Simulation summary

When AlBa3F9 in No. 62 is calculated with DFT (r2SCAN), the modulus of rigidity is 21.2 GPa, the tensile modulus is 56.4 GPa, the lateral contraction ratio ν is 0.33, the crystallographic density Dx is 4.89 g cm⁻³, the bulk modulus (K) is 54.7 GPa and the universal anisotropy factor AU is 0.65.
When CrAs2 in No. 58 is calculated with DFT (r2SCAN), the modulus of rigidity is 68.4 GPa, the tensile modulus is 166 GPa, the lateral contraction ratio ν is 0.21, the crystallographic density Dx is 6.30 g cm⁻³, the bulk modulus (K) is 93.5 GPa and the universal anisotropy factor AU is 0.52.
When AlCd2LiTe4 in No. 82 is calculated with r2SCAN+rVV10, the modulus of rigidity is 14.3 GPa, the tensile modulus is 37.9 GPa, the lateral contraction ratio ν is 0.33, the crystallographic density Dx is 5.02 g cm⁻³, the bulk modulus (K) is 37.1 GPa and the universal anisotropy factor AU is 0.77.
When MoP2 in No. 36 is calculated with DFT (r2SCAN), the modulus of rigidity is 135 GPa, the tensile modulus is 325 GPa, the lateral contraction ratio ν is 0.20, the crystallographic density Dx is 5.92 g cm⁻³, the bulk modulus (K) is 181 GPa and the universal anisotropy factor AU is 0.13. Experiment gives it a bulk modulus of 238 GPa (equation-of-state fit to compression data).